DFT results

crystal	space group	functional	remark	computed band gap [eV]	experiment
VAlLa3S7	P63, hexagonal	DFT-HSE06	-	2.6	-
C14H10N2O9Zn	C2/c, monoclinic	DFT-HSE06	-	4.4	-
AlNiSm3O7	P63, hexagonal	DFT-r2SCAN	4f levels left out	2.5	-
MoMgBa2O6	Fm-3m, cubic	DFT-PBEsol	-	2.1	band gap = 2.7 eV (powder, diffuse reflectance)